Calculated properties

* zinc-blende HfC: vdW-DF-cx volume 15.7 Å³/atom
* Na3SrPd (space group Cmcm, no. 63): r²SCAN+rVV10 volume 33.4 Å³/atom
* CuHgSe2 (space group P-4m2): r2SCAN meta-GGA volume 24.3 Å³/atom
* NaBiMgIrO6 (space group R3): r2SCAN meta-GGA volume 11.9 Å³/atom
* Ba8PdTe5O24 (space group R3m, no. 160): r2SCAN meta-GGA volume 15.2 Å³/atom
* LaFe2Ni3 (space group P6/mmm, no. 191): r2SCAN meta-GGA volume 14.9 Å³/atom
* HfTiB2 (space group P21/m, no. 11), (001) biaxial strain, ε = -1%: DFT-LDA volume 11.2 Å³/atom
* ScAg2 (space group I4/mmm): r2SCAN meta-GGA volume 18.5 Å³/atom
* hexagonal NbB2: GGA-PBEsol volume 9.1 Å³/atom
* KSnSb (space group P3m1, no. 156): r²SCAN+rVV10 volume 36.0 Å³/atom; vs experimental value: KSnSb (P63mc): volume = 35.89 Å³/atom (diffraction)
* MgScAlO4 (space group P2/m): r²SCAN+rVV10 volume 10.7 Å³/atom
* TiSe (space group P-6m2, no. 187): PET-MAD-S 1.6 (machine-learned potential) volume 17.2 Å³/atom; vs experimental value: TiSe (P63/mmc): volume = 17.06 Å³/atom (diffraction)
* VSCl (space group Pmmn): r²SCAN+rVV10 volume 20.1 Å³/atom
* BeZnSeTe (space group R3m, no. 160): GGA-PBEsol volume 22.1 Å³/atom
* Ta2Se (space group P4/nmm, no. 129): r²SCAN+rVV10 volume 18.9 Å³/atom; vs experimental value: volume = 18.67 Å³/atom (diffraction)
* ZrMnAl (space group P63/mmc): r2SCAN meta-GGA volume 17.9 Å³/atom
* Sr2Mg4Si3 (space group P-62m): r2SCAN meta-GGA volume 23.7 Å³/atom
* RuRh (space group R-3m, no. 166): r2SCAN meta-GGA volume 13.6 Å³/atom
* 3C-SiC, (001) biaxial strain, ε = +3%: PET-OMat-S (machine-learned potential) volume 10.9 Å³/atom; vs experimental value: unstrained SiC (F-43m): volume = 10.35 Å³/atom (diffraction)
* GaBPSb (space group P3m1, no. 156), (0001) biaxial strain, ε = +3%: PET-OMAD-S (machine-learned potential) volume 19.9 Å³/atom
* MgZnO2 (space group Pmc21): HSE06 hybrid DFT volume 11.9 Å³/atom
* Lu2TlC (space group P63/mmc, no. 194): r2SCAN meta-GGA volume 21.0 Å³/atom
* L12 Pt3In (space group Pm-3m, no. 221): GGA-PBEsol volume 15.9 Å³/atom; vs experimental value: volume = 15.86 Å³/atom (diffraction)
* TiMo2NbSi4 (space group Pmm2, no. 25): GGA-PBEsol volume 14.7 Å³/atom